Simulation summary

C15 HfZn2 [Fd-3m] | PBE | theoretical electronic band gap: 0.00 eV [measured: band gap = 0 eV (cubic Laves, MgCu2 type, a metal, no gap)]
SnPd6Ca [P4/mmm, no. 123] | r²SCAN | E_form: -0.51 eV atom⁻¹
MgNb2O6 [Pbcn] | r2SCAN+rVV10 | volume per atom: 11.2 Å³/atom [measured: volume = 11.31 Å³/atom (diffraction)]
stishovite (SiO2), without spin polarization | r²SCAN | ρ: 4.27 g/cm³ | energy of cohesion: 6.33 eV atom⁻¹ [measured: SiO2 (stishovite, P42/mnm): density = 4.28 g/cm³ (ambient conditions), cohesive energy = 1809.7 kJ/mol (298 K, enthalpy of atomisation from thermochemical data)]
Ga2Mg2O5 [P21, no. 4] | r²SCAN | electron effective mass: 0.37 mₑ
ScGe2SbS5 [P3m1, no. 156] | SCAN | theoretical minimum direct band gap: 0.922 eV
rock-salt NbC, at 4 GPa | PET-OMAD-S (machine-learned potential) | volume per atom: 10.9 Å³/atom [measured: NbC (Fm-3m) at ambient pressure: volume = 11.16 Å³/atom (diffraction)]
NbTaN2 [P-6m2, no. 187], neutral vacancy on the niobium sublattice, periodic cell with 36 atoms | rev-vdW-DF2 | DOS near E_F (about ±0.4 eV): 0.216 states/eV per atom
Sc3LaP4 [Pm-3m, no. 221] | LDA | Debye temperature (elastic): 456.2 K
RbHgSeBr [C2221] | r2SCAN+rVV10 | net spin moment: 0.00 μB per atom
SnNiGd [Pnma, no. 62] | r²SCAN | ρ: 8.98 g/cm³ | energy of cohesion: 4.63 eV atom⁻¹ | DOS at E_F: 0.57 per eV per atom
NbLi3Se4 [Pmn21, no. 31] | r2SCAN+rVV10 | volume per atom: 24.8 Å³/atom
Th2ZrPt3Sn3 [P3m1] | r²SCAN | net spin moment: 0.00 μB per atom
zinc-blende MgSe [F-43m, no. 216] | LDA | static k value: 7.2
CsSnO3H3 [R3, no. 146] | r2SCAN+rVV10 | E_form: -1.26 eV atom⁻¹
Li2SiS3 [Cmc21, no. 36] | PBE | E_form: -1.07 eV atom⁻¹
Be2Mg2La3Si4 [Pmmm, no. 47] | r²SCAN | volume per atom: 20.9 Å³/atom
shandite-type In2Ni3Se2 | r²SCAN | ρ: 7.80 g/cm³ | energy above the convex hull of competing phases: 27 meV atom⁻¹ | energy of cohesion: 3.76 eV atom⁻¹ | DOS at E_F: 0.53 per eV per atom
Pb3V2O8 [R-3m] | r²SCAN | ρ: 7.49 g/cm³ | energy above the convex hull of competing phases: 22 meV atom⁻¹ | energy of cohesion: 5.17 eV atom⁻¹
Ir4La3Ge16 [I4/mmm, no. 139] | r²SCAN | net spin moment: 0.00 μB per atom
B2 RuTi | r²SCAN | volume per atom: 14.4 Å³/atom [measured: volume = 14.47 Å³/atom (diffraction)]
RbNdTe4 [P4/nbm] | PBE | E_form: -0.96 eV atom⁻¹
Ru2LuSi2 [I4/mmm, no. 139] | PET-OMat, quasi-harmonic to first order (on a structure that the potential relaxed and DFT didn't) | direction-averaged linear CTE at 300 K (MLIP): 8.2 ×10⁻⁶ K⁻¹ | average coefficient of linear thermal expansion between 300 and 1000 K from a machine-learned interatomic potential: 8.8 ×10⁻⁶ K⁻¹ | Grüneisen parameter γ at 300 K (MLIP): 1.73 | a-axis CTE at 300 K (MLIP): 4.1 ×10⁻⁶ K⁻¹ | coefficient of thermal expansion in the b direction at 300 K calculated with a machine learning interatomic potential: 4.1 ×10⁻⁶ K⁻¹ | axial thermal expansivity (1/c)(dc/dT) at 300 K from an ML potential: 16.3 ×10⁻⁶ K⁻¹
rutile SnO2 [P42/mnm, no. 136], -1.5% (001) biaxial strain | PBE | direction-averaged hole mass m_h (harmonic mean): 1.246 mₑ
α-SnO, freestanding sheet, 2-layer-thick film | PBE+D3(BJ) | cleavage energy E_cl: 0.57 J m-2
PtSnS4 [P2/m, no. 10], freestanding sheet, 2-layer-thick film | PBE+D3(BJ) | cleavage energy E_cl: 0.44 J m-2
BaGe [Cmcm] | r²SCAN | DOS near E_F (about ±0.2 eV): 0.228 states/eV per atom | Drude plasma energy ħω_p averaged over directions: 1.835 eV | ⟨ρλ⟩ (orientational average): 70.14 10⁻¹⁶ Ω m²
PtCo3 [I4/mmm, no. 139] | r²SCAN | net spin moment: 1.56 μB per atom
ZrPd2Zn [Fm-3m] | r²SCAN | shear modulus G: 25 GPa | Young modulus: 70 GPa
Na3AlH6 [Fm-3m] | r²SCAN | theoretical E_g^dir: 3.40 eV
Cs3Ni2O5 [Cm] | r2SCAN+rVV10 | ρ: 4.27 g/cm³ | energy of cohesion: 3.86 eV atom⁻¹
NbRu2Al [P4/mmm], (110) surface, 8.8 Å film | PBE | vacuum work function: 4.55 eV